Crystal; Symmetry; System; Theory; Remark; Result; measured
cubic intermetallic VMo; Fd-3m; -; r²SCAN; -; "mass per unit volume 8.48 g/cm³; decomposition energy (negative if stable) 24 meV per atom; cohesive energy of the solid 5.26 eV per atom; DOS at EF 0.78 per eV per atom"; -
tetragonal intermetallic Ni2Pd5; I4/mmm; -; r²SCAN; -; "logarithmic volume derivative of the magnetic moment 0.60; modulus of hydrostatic compression 189 GPa"; -
monoclinic Fe(TeO3)F; P2_1/c; -; r2SCAN+U; -; "hydrostatic pressure coefficient of the energy gap -15.0 meV/GPa; calculated V(dE_g/dV) 0.94 eV; calculated volume deformation potential of the minimum direct band gap 0.90 eV; logarithmic volume derivative of the magnetic moment 0.04; modulus of hydrostatic compression 62.5 GPa"; -
triclinic BaH2SiP4O14; P-1; temperature: 600 K; r²SCAN; -; cutoff frequency for 90% of the phonon heat transport in 100 nm grains 576 cm-1; -
Cd4TeSe2S; I-42m; Eu on Cd's site, in the growth that favours it most; r2SCAN+rVV10 with HSE06 band edges; -; "formation energy E_f of the defect with charge +1 for a Fermi level at the top of the valence band 1.01 eV; formation energy E_f of the defect with charge 0 for a Fermi level at the top of the valence band 1.28 eV"; -
tetragonal strontium palladium indium germanide (SrPd2InGe); P4/nmm; -; r²SCAN; -; "Sr 4d PDOS at EF (states/eV/Sr atom) 0.52; Pd 4d PDOS at EF (states/eV/Pd atom) 0.28; In 5s PDOS at EF (states/eV/In atom) 0.056; In 5p PDOS at EF (states/eV/In atom) 0.68; Ge 4s PDOS at EF (states/eV/Ge atom) 0.049; Ge 4p PDOS at EF (states/eV/Ge atom) 0.61"; -
orthorhombic BaSrMgZnN; Pmm2; superlattice with a 2 + 2 repeat; EV93; -; mean density of states in a window of roughly ±0.4 eV centred on EF 0.657 states/eV per atom; -
orthorhombic strontium nickel copper germanide (Sr2NiCuGe4); Amm2; -; r²SCAN; -; "real part of the dielectric constant at a wavelength of 633 nm 0.80; imaginary part of the dielectric function at 633 nm 12"; -
monoclinic K2WCl4F2; C2/m; -; r2SCAN+U+rVV10; -; "a-axis electron effective mass 11 m0; b-axis electron effective mass 26 m0"; -
C6H12Cl4N2O2Sn; P-1; -; r2SCAN+rVV10; -; "number of 5p electrons per tin atom in filled states 1.2; tin 5p band centre (filled states only, valence band top at zero) -3.39 eV; number of 2p electrons per carbon atom in filled states 2.7; carbon 2p band centre (filled states only, valence band top at zero) -4.56 eV; number of 2p electrons per oxygen atom in filled states 4.7; oxygen 2p band centre (filled states only, valence band top at zero) -3.49 eV"; -
monoclinic strontium manganese nitride (Sr8Mn3N9); P2_1/c; -; r²SCAN; -; "Néel point 38 K; T_ord (mean field) 75 K; paramagnetic Curie–Weiss temperature 35 K; magnon bandwidth 54 meV; maximum spin-wave velocity 6.2 km/s; minimum spin-wave velocity 1.5 km/s"; -
monoclinic ordered Hf2.5Zr0.5C2; C2/m; -; r²SCAN; -; "real part of the dielectric constant at a wavelength of 633 nm 1.4; imaginary part of the dielectric function at 633 nm 15"; -
monoclinic cesium gold selenide (CsAuSe3); C2/c; temperature: 300 K; r2SCAN+rVV10; -; "a-axis lattice thermal conductivity 0.82 W/mK; b-axis lattice thermal conductivity 0.36 W/mK; LTC along the c-axis 0.62 W/mK"; -
Mg5Rh6Cu; C2/m; Pd substituting for Rh (next to 2 Cu, 6 Mg and 6 Rh), 1 in 12; DFT-LDA; -; mean density of states in a window of roughly ±0.4 eV centred on EF 0.857 states/eV per atom; -
rhombohedral intermetallic Ca2Rh3Ga; R-3m; -; r²SCAN; -; bulk modulus B 119 GPa; -
NaLaTi2O6; R3; -; MGGAC; -; "calculated maximum gap around the Fermi energy 2.963 eV; calculated energy gap between occupied and unoccupied states 2.963 eV"; -
amorphous Si0.76Ca0.24O0.67N0.73; -; -; r2SCAN+rVV10; "a learned potential made the glass; this method failed its lab check; its conductivities tend to be low"; "AF thermal conductivity at 300 K 1.02 W/mK; α(300 K) 0.501 mm²/s"; -
V2WCr2; Cmcm; -; r²SCAN; -; "closest V–Cr contact distance 2.52 Å; closest W–Cr contact distance 2.57 Å"; -
tetragonal intermetallic Pt4NiAg; P4/mmm; (110) surface, slab thickness = 7.8 Å; HSE03; doubtful: it includes the strain energy of another functional's geometry; E_surf 1.7 J m⁻²; -
B-V2O5; C2/c; Rh substituting for V, 1 in 8; SCAN+rVV10; -; "calculated maximum gap around the Fermi energy 0.704 eV; calculated energy gap between occupied and unoccupied states 0.287 eV"; undoped V2O5 (orthorhombic Pmmn): optical gap 2.11 eV (powder, 300 K, UV-vis diffuse reflectance)
Heusler LiPd2Ge; -; -; r²SCAN; -; "closest Li–Pd contact distance 2.61 Å; closest Pd–Ge contact distance 2.61 Å"; -
crystalline TaN on amorphous HfSiO4; -; -; r2SCAN with HSE06 band edges; "a learned potential made the glass; doubtful"; φBp 3.659 eV; -
hexagonal rubidium magnesium bromide (RbMgBr3); P6_3/mmc; (10-10) surface; r2SCAN+rVV10; -; surface IP 6.2 eV; -
ZrAg2Zn3; P4/mmm; -; r²SCAN; -; "stiffness matrix element C11 129 GPa; stiffness matrix element C12 98.2 GPa; stiffness matrix element C13 97.5 GPa; stiffness matrix element C33 122 GPa; stiffness matrix element C44 70.3 GPa; stiffness matrix element C66 56.0 GPa"; -